[HSE06 hybrid DFT] In3AsTe6 (P-1): electron complexity factor (HSE06) = 1.9, smallest principal electron effective mass (HSE06) = 0.24 m₀, m_e* (HSE06, heaviest direction) = 0.88 m₀, smallest HSE06-calculated vertical energy difference between the electron band and the next band near the CB edge = 0.12 eV, assured electron Fermi-surface complexity factor N_v*K* at the HSE06 level = 1.9, assured electron DOS mass m_de calculated with the HSE06 hybrid functional = 0.55 m₀
[DFT (PBEsol)] AlB2-type CrB2: mean atomic volume = 7.4 Å³ per atom [observed: volume 7.82 Å³/atom (diffraction)]
[B3LYP] beta-PbF2: Debye temperature (Θ_D) = 229 K [observed: Debye temperature 219 K (cubic)]
[r²SCAN+rVV10 with HSE06 band edges] CdSe (P6_3mc), nickel incorporated on the cadmium sublattice, on the 2a site, fractional coordinates 0, 0, 0: free-to-bound emission linewidth at 300 K (electron capture in charge state +1) = 0.27 eV
[r²SCAN with HSE06 band edges] Li6Ho(BO3)3 (P2_1/c), hydrogen in an interstitial position, in the growth regime where the defect forms most readily: formation energy in the +1 charge state with the Fermi level at the valence band maximum = -1.75 eV, formation energy in the -1 charge state with the Fermi level at the valence band maximum = 5.43 eV
[PET-OMAD-S (machine-learned potential)] Sr2Sn4Sb3As (Cm): minimum optical phonon frequency ω_min at the Γ point (imaginary modes negative) = 41.12 cm⁻¹
[PET-OMat-S (machine-learned potential)] NaLi2AsBr6 (R-3) (remark: without LO-TO splitting): maximum zone-center phonon frequency (no LO-TO splitting) = 278 cm⁻¹
[r2SCAN meta-GGA] Pt14CuGe (Cmmm): germanium 4p occupation number per atom = 2.7, occupied Ge 4p band center relative to the Fermi level = -5.09 eV
[r²SCAN+rVV10] a-Sb11Se82S7 (at.%) (remark: a learned potential made the glass; this method failed its lab check; its conductivities tend to be low): thermal conductivity at 100 K from Allen-Feldman theory = 0.123 W/(m K), thermal conductivity at 150 K from Allen-Feldman theory = 0.128 W/(m K), thermal conductivity at 200 K from Allen-Feldman theory = 0.130 W/(m K), thermal conductivity at 250 K from Allen-Feldman theory = 0.131 W/(m K), thermal conductivity at 400 K from Allen-Feldman theory = 0.132 W/(m K), thermal conductivity at 500 K from Allen-Feldman theory = 0.133 W/(m K)
[r2SCAN meta-GGA] CaAuP (P6_3/mmc): total solar absorptance of an opaque surface = 59 %, daylight transmission at 10 nm thickness = 24 %, spectral extent of optical hyperbolicity = 0.00 eV, average interband ε₂ between 800 and 2500 nm = 8.4
[DFT (PBEsol)] Mg4Pd2Sn5 (P2/m), cadmium incorporated on the tin sublattice (site 2 of 3), 1/15 substitution: near-Fermi-level density of states (DOS, window half-width ≈ 0.4 eV) = 0.360 states/eV per atom
[r2SCAN meta-GGA] CuHPO3·2H2O (P2_12_12_1): m_e* = 12.00 m₀
[r2SCAN meta-GGA] A15 Mo3Al (Pm-3n): bulk modulus B_0 = 237 GPa
[r²SCAN + SOC] MgZn3Se4 (I-42m), hole carriers: absolute Seebeck coefficient S(T = 900 K) at doping level N = 1e+18 cm⁻³ = 695 uV/K, absolute Seebeck coefficient S(T = 900 K) at doping level N = 1e+19 cm⁻³ = 497 uV/K, absolute Seebeck coefficient S(T = 900 K) at doping level N = 1e+20 cm⁻³ = 304 uV/K, absolute Seebeck coefficient S(T = 900 K) at doping level N = 1e+21 cm⁻³ = 141 uV/K
[HSE06+D3(BJ)] Sn3S4Se2 (C2/m) (remark: without LO-TO splitting): maximum zone-center phonon frequency (no LO-TO splitting) = 337 cm⁻¹
[r2SCAN meta-GGA] Li4Ba2SrAs4 (Immm): E_hull = 2 meV per atom, crystal binding energy relative to isolated atoms = 3.27 eV atom⁻¹, calculated density = 4.49 g/cc
[r²SCAN+rVV10] SnGe2I6 (C2/m): calculated min. direct gap = 1.97 eV, calculated band gap including spin-orbit coupling = 1.80 eV
[r²SCAN+rVV10] a-Sb47Te24Se29 (at.%) (remark: a learned potential made the glass): mass density (ρ) = 5.617 g/cc, modulus of elasticity = 21.011 GPa, average coordination number Z = 2.633, mean bond length ⟨d⟩ = 2.784 Å, formation energy per atom (E_form) = -0.073 eV atom⁻¹
[r2SCAN meta-GGA] PbPa2O6 (P-3m1): lead electric field gradient (V_zz) = 9.37 ×10²¹ V/m², EFG asymmetry (Pb) = 0.00, protactinium electric field gradient (V_zz) = -10.5 ×10²¹ V/m², EFG asymmetry (Pa) = 0.00
[HSE06 hybrid DFT] RbUOS2 (P2_1/m): calculated bandgap = 3.01 eV
[r2SCAN meta-GGA] Co3Au2Ga8 (Cmmm): mean atomic volume = 15.5 Å³ per atom
[r²SCAN+rVV10] RbLi2YCl6 (R-3), (11-20) surface, thickness t = 13.0 Å: surface ionization potential (IP) = 7.56 eV
[r2SCAN meta-GGA] Ca2YAg3 (P4/mmm): energy below which phonons contribute half of the electrical resistivity at 77 K = 7.7 meV
[r2SCAN meta-GGA] ZrNb2C2 (R-3m): mean atomic volume = 13.7 Å³ per atom